Computed values

When Al3AsSe3 in Cm is calculated with r2SCAN+rVV10, the ω_max is 452 cm^-1, the maximum longitudinal phonon frequency at the Gamma point is 449 cm^-1, the phonon band centre is 220 cm^-1, the θD (from mean phonon frequency) is 422 K, the width of the largest phonon bandgap is 61 cm^-1 and the E_ZPE is 40.9 meV per atom.
We ran r2SCAN+U on Fe3O2(PO4)2 in P2_1/c and found that its ω_max is 1229 cm^-1, its maximum longitudinal phonon frequency at the Gamma point is 1221 cm^-1, its phonon band centre is 460 cm^-1, its θD (from mean phonon frequency) is 883 K, its width of the largest phonon bandgap is 191 cm^-1 and its E_ZPE is 85.6 meV per atom.
We ran r²SCAN on Zn3Ga2Se6 in R3 and found that its ω_max is 271 cm^-1, its maximum longitudinal phonon frequency at the Gamma point is 271 cm^-1, its phonon band centre is 156 cm^-1, its θD (from mean phonon frequency) is 299 K, its width of the largest phonon bandgap is 15 cm^-1 and its E_ZPE is 29.0 meV per atom.
We ran r2SCAN+U on V3O5F in Pmn21 and found that its ω_max is 766 cm^-1, its maximum longitudinal phonon frequency at the Gamma point is 765 cm^-1, its phonon band centre is 377 cm^-1, its θD (from mean phonon frequency) is 724 K, its width of the largest phonon bandgap is 0 cm^-1 and its E_ZPE is 70.2 meV per atom.
We ran r2SCAN+U+rVV10 on MoF5 in C2/m and found that its ω_max is 786 cm^-1, its maximum longitudinal phonon frequency at the Gamma point is 786 cm^-1, its phonon band centre is 309 cm^-1, its θD (from mean phonon frequency) is 593 K, its width of the largest phonon bandgap is 184 cm^-1 and its E_ZPE is 57.5 meV per atom.
When Li3SbO4 in P2/c is calculated with r²SCAN, the ω_max is 764 cm^-1, the maximum longitudinal phonon frequency at the Gamma point is 764 cm^-1, the phonon band centre is 384 cm^-1, the θD (from mean phonon frequency) is 737 K, the width of the largest phonon bandgap is 20 cm^-1 and the E_ZPE is 71.4 meV per atom.
We ran r2SCAN+U on CoGe(BO3)2 in R-3 and found that its ω_max is 1400 cm^-1, its maximum longitudinal phonon frequency at the Gamma point is 1400 cm^-1, its phonon band centre is 564 cm^-1, its θD (from mean phonon frequency) is 1082 K, its width of the largest phonon bandgap is 268 cm^-1 and its E_ZPE is 104.9 meV per atom.
We ran r²SCAN on η-W6Co6C and found that its ω_max is 636 cm^-1, its phonon band centre is 215 cm^-1, its θD (from mean phonon frequency) is 412 K, its width of the largest phonon bandgap is 267 cm^-1, its E_ZPE is 40.0 meV per atom and its mass-specific isochoric heat capacity at 298 K is 0.198 kJ/(kg K). In experiments on it, the Debye temperature is 402 K (calorimetric, T^3 term of low-temperature specific heat).
When BaLa2Ta2N6 in I4/mmm is calculated with r²SCAN (remark: may be too low, without LO-TO splitting), the ω_max is 889 cm^-1.
We ran r2SCAN+U on KMn(CO3)F in P-6c2 and found that its ω_max is 1535 cm^-1, its maximum longitudinal phonon frequency at the Gamma point is 1535 cm^-1, its phonon band centre is 434 cm^-1, its θD (from mean phonon frequency) is 833 K, its width of the largest phonon bandgap is 348 cm^-1 and its E_ZPE is 80.8 meV per atom.
When Sr2AlNbO6 in Fm-3m is calculated with r²SCAN, the ω_max is 848 cm^-1, the phonon band centre is 351 cm^-1, the θD (from mean phonon frequency) is 674 K, the width of the largest phonon bandgap is 113 cm^-1, the E_ZPE is 65.3 meV per atom and the mass-specific isochoric heat capacity at 298 K is 0.492 kJ/(kg K).
We ran r²SCAN on E-phase TiNiSi (remark: may be too low, without LO-TO splitting) and found that its ω_max is 445 cm^-1.
We ran r2SCAN+U on Mn2FeF6 in P42/mnm and found that its ω_max is 503 cm^-1, its maximum longitudinal phonon frequency at the Gamma point is 503 cm^-1, its phonon band centre is 245 cm^-1, its θD (from mean phonon frequency) is 470 K, its width of the largest phonon bandgap is 0 cm^-1 and its E_ZPE is 45.6 meV per atom.
We ran r2SCAN+rVV10 on Ag2SnTe3 in Cmc2_1 (remark: may be too low, without LO-TO splitting) and found that its ω_max is 203 cm^-1.
When C14 TiMn2 is calculated with r²SCAN, the ω_max is 375 cm^-1, the phonon band centre is 212 cm^-1, the θD (from mean phonon frequency) is 406 K, the width of the largest phonon bandgap is 0 cm^-1, the E_ZPE is 39.4 meV per atom and the mass-specific isochoric heat capacity at 298 K is 0.433 kJ/(kg K).
We ran r²SCAN on K3(SeO4)F in I4/mcm and found that its ω_max is 918 cm^-1, its maximum longitudinal phonon frequency at the Gamma point is 918 cm^-1, its phonon band centre is 280 cm^-1, its θD (from mean phonon frequency) is 538 K, its width of the largest phonon bandgap is 419 cm^-1 and its E_ZPE is 52.2 meV per atom.
When Sm3Sb5O12 in I-43m is calculated with r²SCAN, the ω_max is 707 cm^-1, the maximum longitudinal phonon frequency at the Gamma point is 696 cm^-1, the phonon band centre is 303 cm^-1, the θD (from mean phonon frequency) is 581 K, the width of the largest phonon bandgap is 18 cm^-1 and the E_ZPE is 56.3 meV per atom.
When Yb2O2S in P-3m1 is calculated with r²SCAN (remark: may be too low, without LO-TO splitting), the ω_max is 517 cm^-1.
We ran r²SCAN on Ba3Gd2O7 in I4/mmm (remark: has imaginary modes; may be too low, without LO-TO splitting) and found that its ω_max is 619 cm^-1.
We ran r2SCAN+U on huntite-type NdFe3(BO3)4 and found that its ω_max is 1409 cm^-1, its maximum longitudinal phonon frequency at the Gamma point is 1401 cm^-1, its phonon band centre is 523 cm^-1, its θD (from mean phonon frequency) is 1003 K, its width of the largest phonon bandgap is 197 cm^-1 and its E_ZPE is 97.2 meV per atom.
When Ba2SrCaSe4 in P2/m is calculated with r2SCAN+rVV10, the ω_max is 217 cm^-1, the maximum longitudinal phonon frequency at the Gamma point is 217 cm^-1, the phonon band centre is 115 cm^-1, the θD (from mean phonon frequency) is 221 K, the width of the largest phonon bandgap is 0 cm^-1 and the E_ZPE is 21.4 meV per atom.
We ran r2SCAN+rVV10 on Sr4PBr5 in C2/m and found that its ω_max is 270 cm^-1, its maximum longitudinal phonon frequency at the Gamma point is 270 cm^-1, its phonon band centre is 113 cm^-1, its θD (from mean phonon frequency) is 217 K, its width of the largest phonon bandgap is 36 cm^-1 and its E_ZPE is 21.0 meV per atom.
We ran r2SCAN+rVV10 on Cs2PdBi2 in Cmcm and found that its ω_max is 194 cm^-1, its phonon band centre is 70 cm^-1, its θD (from mean phonon frequency) is 135 K, its width of the largest phonon bandgap is 37 cm^-1, its E_ZPE is 13.1 meV per atom and its mass-specific isochoric heat capacity at 298 K is 0.156 kJ/(kg K).
We ran r2SCAN+U on Na2UF6 in Immm and found that its ω_max is 514 cm^-1, its maximum longitudinal phonon frequency at the Gamma point is 507 cm^-1, its phonon band centre is 230 cm^-1, its θD (from mean phonon frequency) is 441 K, its width of the largest phonon bandgap is 0 cm^-1 and its E_ZPE is 42.8 meV per atom.